When tetragonal TlHfTaO6 (P4_2nm, tetragonal) is calculated with r2SCAN, the nearest neighbours (Ta–O) is 1.98 Å, the nearest neighbours (Hf–O) is 2.07 Å and the nearest neighbours (Tl–O) is 2.20 Å.
When hexagonal Sr2Mg6Al3 (P-62m, hexagonal) is calculated with r2SCAN, the states at the Fermi level per eV per atom of its element (Sr 4d) is 0.67 and the states at the Fermi level per eV per atom of its element (Al 3p) is 1.05.
When monoclinic AsSF (P2_1/m, monoclinic) is calculated with r²SCAN+rVV10 shifted to the HSE06 gap, the refractive index at 589 nm (nearly perpendicular to the bc plane) is 1.89, the refractive index at 589 nm (at 3° from c) is 2.28 and the refractive index at 589 nm (along b) is 2.63.
When monoclinic K3La2CeTe6 (C2/m, monoclinic) is calculated with r²SCAN+rVV10, the electron density of states mass is 13 m_e, the effective density of conduction states at 300 K is 1.1e+21 per cm³, the distance to the next conduction band of its spin is 0.00 eV, the distance to the conduction bottom of the other spin is 0.11 eV, the hole density of states mass is 19 m_e and the effective density of valence states at 300 K is 2e+21 per cm³.
We ran r2SCAN on orthorhombic PZT 20/80 (Pb5ZrTi4O15) (Cmm2, orthorhombic) and found that its electron Frohlich coupling is 2.80, its electron polaron binding is 173 meV, its electron polaron mass is 2.5 m_e, its hole Frohlich coupling is 1.79, its hole polaron binding is 110 meV and its hole polaron mass is 0.80 m_e.
We ran r2SCAN on tetragonal Sc4Bi2O (I4/mmm, tetragonal) and found that its plasma frequency is 2.39 eV, its rms Fermi velocity is 2.91 ×10⁵ m/s, its resistivity times mean free path is 26.7 ×10⁻¹⁶ Ω m², its lowest plasma frequency is 1.66 eV, its highest plasma frequency is 2.68 eV and its resistivity times mean free path along best axis is 21.7 ×10⁻¹⁶ Ω m².
When tetragonal BaCePb (P4/nmm, tetragonal) is calculated with r2SCAN, the volume is 40.0 Å³ per atom.
When holes in C10H26IKN2O6 (P-1) is calculated with r²SCAN + SOC (remark: The holes are so heavy that they may hop rather than move in bands, which the calculation assumes), the Seebeck coefficient at 600 K (doping 1e+18 per cm³) is 772 μV/K, the Seebeck coefficient at 600 K (doping 1e+19 per cm³) is 573 μV/K, the Seebeck coefficient at 600 K (doping 1e+20 per cm³) is 374 μV/K and the Seebeck coefficient at 600 K (doping 1e+21 per cm³) is 171 μV/K.
When tetragonal Ta2VC2Si (I4mm, tetragonal) is calculated with r2SCAN, the lowest optical phonon at the zone centre (negative if imaginary) is 85.29 cm⁻¹.
We ran r2SCAN on tetragonal CaCu4Zn4 (I4/m, tetragonal) and found that its interband ε2 (0.5 eV) is 78, its interband ε2 (0.75 eV) is 53, its interband ε2 (1 eV) is 38, its interband ε2 (1.25 eV) is 25, its interband ε2 (1.5 eV) is 17 and its interband ε2 (2 eV) is 8.6.
When K2PtS2 (Immm) is calculated with r2SCAN, the cohesive energy with spin-orbit coupling is 3.65 eV/atom.
We ran r2SCAN on orthorhombic La2TiNbN5 (Cmc2_1, orthorhombic) and found that its energy above hull is 43 meV/atom, its cohesive energy is 6.31 eV/atom and its density is 6.46 g/cm³.
When tetragonal La2CuGa4Al3 (P-4m2, tetragonal) is calculated with r2SCAN, the reflectance (450 nm) is 59 %, the reflectance (550 nm) is 61 %, the reflectance (633 nm) is 61 % and the reflectance (650 nm) is 60 %.
We ran r2SCAN on Ca3B2S6 (C2/c) and found that its energy of formation is -1.53 eV per atom.
When PtAl2 on BP(110) is calculated with r2SCAN, the interface energy is 1.87 J/m².
When Au3Al (I4/mmm) is calculated with r²SCAN-L, the energy of formation is -0.14 eV per atom.
When orthorhombic K4Au2SbAs (Amm2, orthorhombic) is calculated with r²SCAN + SOC, the valence spin splitting is 0.00 meV, the conduction spin splitting is 6 meV and the conduction spin splitting coefficient α is 0.38 eV Å.
We ran r²SCAN+rVV10 on rhombohedral B24As3P (R3m, rhombohedral) and found that its density is 3.37 g/cm³, its energy above competing phases is 3 meV/atom and its cohesive energy is 6.09 eV/atom.
When PtZn (Pmmn) is calculated with PET-OMAD-S (machine-learned potential), the shear modulus (Hill average) is 55.86 GPa, the Young's modulus (Hill average) is 151.9 GPa, the Poisson's ratio (Hill average) is 0.359, the longitudinal speed of sound in a polycrystal is 4.099 km/s, the transverse speed of sound in a polycrystal is 1.921 km/s and the elastic Debye temperature is 265.3 K.
When monoclinic AgGa3AsPSe2 (Pm, monoclinic) (superlattice, 2/2 stacking) is calculated with r2SCAN (remark: doubtful), the hole mass (harmonic mean over directions) is 0.223 m_e.
When monoclinic antimony pentafluoride (SbF5) (C2/c, monoclinic) is calculated with r²SCAN and r²SCAN+rVV10, the static permittivity is 5.5.
We ran r2SCAN on SrCu2(BO3)2 (I4/mcm) and found that its volume is 12.3 Å³ per atom. In experiments on it, the volume is 12.25 Å³/atom (diffraction).
When the vacancy-vacancy pair (V_Y–V_O) in C-type yttrium oxide is calculated with r2SCAN, the lowest energy found relative to the nearest pair (charge -1, 4.0 Å apart) is 1.58 eV, the lowest energy found relative to the nearest pair (charge -1, 4.22 Å apart) is 1.70 eV, the lowest energy found relative to the nearest pair (charge -1, 4.47 Å apart) is 1.81 eV, the lowest energy found relative to the nearest pair (charge -1, 4.49 Å apart) is 1.79 eV, the lowest energy found relative to the nearest pair (charge -1, 4.5 Å apart) is 1.42 eV and the lowest energy found relative to the nearest pair (charge -1, 4.51 Å apart) is 1.59 eV.
We ran HSE06 + SOC on In0.6875Al0.0625Ga0.25As/InP grown on InP(001) and found that its electron barrier from the first layer into the second is 0.321 eV, its hole barrier from the first layer into the second is 0.464 eV, its calculated first layer's gap is 0.600 eV and its calculated second layer's gap is 1.384 eV.